Experimental results

Experiments find that SnH22C6N2Cl4 (P-1, 35 atoms per cell, 297 K, diffraction) has a volume of the conventional unit cell of 382.1 Å³.